DFT results

Calculations on Rb₂W₃O₉(TeO₃) (P31c) (at 300 K) with DFT-r2SCAN yield a median heat-carrier speed in the least thermally conductive direction of 1.1 km s⁻¹ and a median lifetime of heat-carrying phonons along the direction of lowest thermal conductivity of 5.5 ps.
Calculations on VIr₃Ga₂ (P4/mmm) with DFT-r2SCAN yield a g(EF) of 0.39 per eV per atom.
With DFT-r2SCAN, we obtain for La2Pd3Zn4Ga (P-4m2) an optical reflectivity R at 450 nm of 53 %, an optical reflectivity R at 550 nm of 58 %, an optical reflectivity R at 633 nm of 64 % and an optical reflectivity R at 650 nm of 65 %.
With DFT-r2SCAN, we obtain for SrPtCuAs₂ (P4/nmm) a spectral position of the reflectivity minimum of 490 nm and a reflectance at the dip minimum of 26 %.
Calculations on a (0 0 1) slab of PtSTe (P2₁/m) (13.4 Å film) with HSE12+SOC (remark: doubtful: it includes the strain energy of another functional's geometry) yield a surface energy per unit area of 0.94 J m-2.
Calculations on Re(0001) in contact with baddeleyite-structured HfO₂(1̄11) with r2SCAN+rVV10 (remark: this method failed a lab check: a work of adhesion's change between two substrates) yield a reversible work per unit area to separate the interface into two free surfaces of 1.60 J m-2, a W_adh (upper limit 2 × metal surface energy) of 1.60 J m-2 and a Young's contact angle of 120 degrees.
With DFT-r2SCAN, we obtain for Nd2O3 (Ia-3) a pressure shift rate of the highest-frequency vibrational mode of 5.9 cm-1/GPa, a γi of the highest-frequency mode of 1.43, a smallest Gruneisen parameter of phonon modes at 50 cm-1 and above of -1.3 and a modulus of volume elasticity of 133 GPa. In the lab, Nd2O3 (P-3m1) shows a bulk modulus of 136 GPa (powder, high-pressure equation of state).
Calculations on the (100) surface of BaMnRhP2 (I-4m2) (5.9 Å film) with DFT-HSE06 yield a net magnetization of 0.66 μB per atom.
With DFT-r2SCAN, we obtain for a (0 1 0) slab of Ca₅Ga₂N₄ (Cmce) (terminated by half a layer of Ca over N and Ga) a direction-averaged surface stress (tensile positive) of 1.0 N/m.
Calculations on CsGeI3 (R3m) with r2SCAN+rVV10 yield a Ge–I nearest-neighbor distance of 2.76 Å and a Cs–I nearest-neighbor distance of 4.16 Å.
Calculations on Mo₁₂PtSi₃ (Pmmm) with DFT-r2SCAN yield a Mo 4d projected DOS at the Fermi level (states/eV per Mo atom) of 0.49, a Pt 5d projected DOS at the Fermi level (states/eV per Pt atom) of 0.39 and a Si 3p projected DOS at the Fermi level (states/eV per Si atom) of 0.11.
Calculations on Ni₈SbAs₂ (C2/m) with DFT-r2SCAN yield a Ni–As nearest-neighbor distance of 2.28 Å and a Ni–Sb nearest-neighbor distance of 2.45 Å.